DFT results

Within PET-OMat-S (machine-learned potential), GaInBP3 (P3m1) (remark: without LO-TO splitting) is found to have a highest zone-center phonon of 711 cm⁻¹.
Pb₂DyNa (I4/mmm) was studied in r²SCAN, where its density equals 8.73 g/cm³ and its states at Fermi level equals 0.507 per eV per atom.
AlBeCoLi (P4mm) was studied in linear response in PBEsol, where its electron-phonon coupling λ equals 0.23.
CrLiK₂F₆ (Fm3̄m) was studied in r2SCAN+U (remark: the magnetic order is undecided), where its magnetic moment equals 0.00 μB per atom.
Within PET-OMAD-S (machine-learned potential), hcp hafnium metal (P6₃/mmc) ([0001]–[112̄0] shear strain: +1.5%) is found to have a lowest optical phonon at the zone centre (negative if imaginary) of 75.82 cm⁻¹.
YPtSb (F-43m) (at 1.5 GPa) was studied in GGA-PBEsol, where its lowest optical phonon at the zone centre (negative if imaginary) equals 136.6 cm⁻¹, its mean lattice thermal conductivity at 300 K equals 6.044 W/(m K) and its mean lattice thermal conductivity at 300 K with a single isotope of each element equals 6.071 W/(m K).
cubic perovskite strontium chromite was studied in GGA-PBEsol, where its volume equals 10.8 Å³ per atom.
Measurements on C (diamond, Fd-3m) find a hole mass of 1.1 m_e (single crystal, effective mass from Hall data, natural p-type, Hall measurements). Within GGA-PBE, C (Fd-3m) (-0.8% biaxial strain in the (001) plane) is found to have a hole mass (harmonic mean over directions) of 0.342 m_e, an energy relative to the unstrained cell of 2.661 meV/atom and a mean in-plane stress, positive in tension of -9.410 GPa.
ZnHgSTe (P3m1) was studied in Stillinger-Weber (force field), where its lowest optical phonon at the zone centre (negative if imaginary) equals 60.01 cm⁻¹.
Within HSE, AlZnSbTe (Cc) is found to have a calculated least direct gap of 2.13 eV.
Experimentally, CsCdF3 (perovskite (cubic), Pm-3m) has a density of 5.639 g/cm³ (298 K, X-ray). Within r²SCAN, caesium cadmium fluoride (P6₃/mmc) is found to have a density of 4.88 g/cm³, an energy above competing phases of 102 meV/atom and a cohesive energy of 3.51 eV/atom.
ZnLiNaCl₄ (Pna2₁) was studied in r2SCAN, of the electrons alone, at long wavelengths, where its birefringence equals 0.016 and its refractive index equals 1.577.
AuRbTe (Pmma) was studied in HSE, where its calculated band gap equals 1.53 eV.
Within GGA-PBEsol, AgCuAl2 (P-6m2) is found to have a lattice constant a of 2.849 Å, a lattice constant c of 8.396 Å, a density of 6.341 g/cm³ and a mean distance to the nearest neighbour of 2.612 Å.
Within r²SCAN, SrRu2P2 (I4/mmm) is found to have a density of 6.34 g/cm³, an energy above competing phases of -221 meV/atom, a cohesive energy of 5.28 eV/atom and a states at Fermi level of 0.31 per eV per atom.
Ba₄Sb₃ (I4̄3d) was studied in r²SCAN, where its volume equals 41.6 Å³ per atom.
Within PET-OMat-S (machine-learned potential), TiHfSi₄ (F222) (remark: without LO-TO splitting) is found to have a highest zone-center phonon of 384 cm⁻¹.
Pb3HfSiS7 (P63) was studied in r2SCAN+rVV10, where its formation energy equals -0.98 eV per atom.
LiSe (P6₃/mmc) was studied in r²SCAN, where its density equals 3.69 g/cm³, its cohesive energy equals 3.04 eV/atom and its states at Fermi level equals 0.332 per eV per atom.
Within AMSET (r2SCAN's bands fitted to HSE06's, with spin-orbit coupling), PdBe₂S₃ (P4₂/mmc) (temperature: 300, bands: hse06, carriers: holes, doping: 19) is found to have a share of polar phonons in the pure crystal's scattering of holes at 300 K of 95 %, a mobility with 10¹⁹ holes per cm³ at 300 K by AMSET of 29 cm²/(V s), a conductivity with 10¹⁹ holes per cm³ at 300 K by AMSET of 46 S/cm and a Seebeck coefficient with 10¹⁹ holes per cm³ at 300 K by AMSET of 455 μV/K.
1T-Nb₂CS₂ was studied in optB86b-vdW, where its density equals 5.46 g/cm³, its energy above competing phases equals 2 meV/atom and its states at Fermi level equals 0.28 per eV per atom.
Ag3Bi5Br12 (R3) was studied in r²SCAN, where its formation energy equals -0.61 eV per atom.
Cu₃Mg₂Li (Cmmm) was studied in r²SCAN, where its density equals 4.75 g/cm³, its energy above competing phases equals 100 meV/atom, its cohesive energy equals 2.78 eV/atom and its states at Fermi level equals 0.30 per eV per atom.
When CaIrO3 (Cmcm) is measured, the saturation moment per atom is 0.008 μB (polycrystal, 5 K, SQUID magnetometry). CaIrO3 (Cmcm) was studied in r2SCAN+rVV10 (remark: the magnetic order is undecided), where its magnetic moment equals 0.00 μB per atom.
PdP2 (C2/c) was studied in r²SCAN, where its formation energy equals -0.50 eV per atom.
Within HSE06+D3, cadmium(II) sulfide (R3m) is found to have a magnetic moment of 0.00 μB per atom.
Within GGA-PBEsol, MgCdTe2 (P3m1) (+1.5% biaxial strain in the (0001) plane) (remark: doubtful) is found to have a static dielectric constant of 9.7.
Within r²SCAN, Al₂CeBaO₆ (P4/mmm) is found to have a density of 6.46 g/cm³, an energy above competing phases of 112 meV/atom and a cohesive energy of 6.36 eV/atom.
Within GGA-PBEsol, BiSrF₆ (Cmme) is found to have a formation energy of -2.76 eV per atom.
AgTeSe (P3̄m1) was studied in r2SCAN+rVV10, where its share of sunlight that a flat surface absorbs equals 20 %, its plasmonic quality −ε1/ε2 at 633 nm equals 1.19, its reflectance at 633 nm equals 81 %, its transmittance of daylight through a film 10 nm thick equals 18 %, its contrast of the reflectance between polarisations at 633 nm equals 2 points and its mean ε2 of the transitions between bands from 800 to 2500 nm equals 73.0.
hexagonal niobium diboride (-1% [0001] uniaxial strain) was studied in MACE-MPA-0 (machine-learned potential), where its lowest optical phonon at the zone centre (negative if imaginary) equals 360.1 cm⁻¹.
Within PBEsol0, GaB₂AsSb₂ (Imm2) is found to have a calculated band gap of 1.69 eV.